Simulation summary

MnP-type NiSi, under biaxial strain of +4.5% in the (001) plane by PBEsol+DMFT => coefficient of the T-linear term in the electronic heat capacity 1.280 mJ/(mol K²) [experiment: unstrained NiSi (Pnma): Sommerfeld coefficient = 1.73 mJ/(mol K²)]
Pb<sub>2</sub>Rh<sub>3</sub>Ba (P6/mmm) by PBEsol+DMFT => coefficient of the T-linear term in the electronic heat capacity 6.354 mJ/(mol K²)
Mn<sub>4</sub>PAs<sub>3</sub> (Pm), [001] axis strained uniaxially by +2.4% by PBEsol+DMFT => coefficient of the T-linear term in the electronic heat capacity 74.816 mJ/(mol K²)
AlCoB (P-62m) by PET-MAD, harmonic, on a structure that the potential relaxed and DFT didn't => first phononic band gap edge ratio from a machine-learned interatomic potential (upper/lower, 1 when there is no gap) 1.18, vibrational zero-point energy calculated with a machine learning force field 68.4 meV per atom, vibrational entropy at 298 K from a machine-learning potential 49.2 J/(mol K)
ZrPbTl<sub>3</sub>Te<sub>4</sub>I (P4<sub>1</sub>) by r2SCAN+rVV10, harmonic => upper bound over lower bound of the lowest forbidden phonon frequency range (DFT-r2SCAN, 1 if there is none) 1.07, r2SCAN zero-point vibrational energy 13.7 meV per atom, phonon entropy at 298 K calculated with r2SCAN 551 J/(mol K)
amorphous zirconium-tungsten (61 at.% Zr and 39 at.% W) by r2SCAN meta-GGA (remark: a learned potential made the glass; some cells are partly ordered) => electronic density of states at the Fermi energy 0.96 per eV per atom, Sommerfeld parameter γ without mass enhancement 2.8 ×10⁻⁴ k_B/K per atom
hcp Ru (P63/mmc) by r2SCAN meta-GGA => isochoric molar heat capacity at 50 K 3.4 J/(mol K), isochoric molar heat capacity at 100 K 13.3 J/(mol K), isochoric molar heat capacity at 200 K 21.0 J/(mol K), isochoric molar heat capacity at 298 K 23.1 J/(mol K), isochoric molar heat capacity at 600 K 24.5 J/(mol K), isochoric molar heat capacity at 1000 K 24.8 J/(mol K) [experiment: heat capacity = 24.2 J/(mol K) (298 K)]
In<sub>4</sub>Mg<sub>2</sub>Sc (Cmmm) by r2SCAN meta-GGA => E<sub>hull</sub> 65 meV per atom, atomization energy per atom 2.67 eV per atom, DOS at E<sub>F</sub> 0.38 per eV per atom, Sommerfeld constant without mass enhancement 6.37 mJ/(mol K²), theoretical density 5.38 g cm⁻³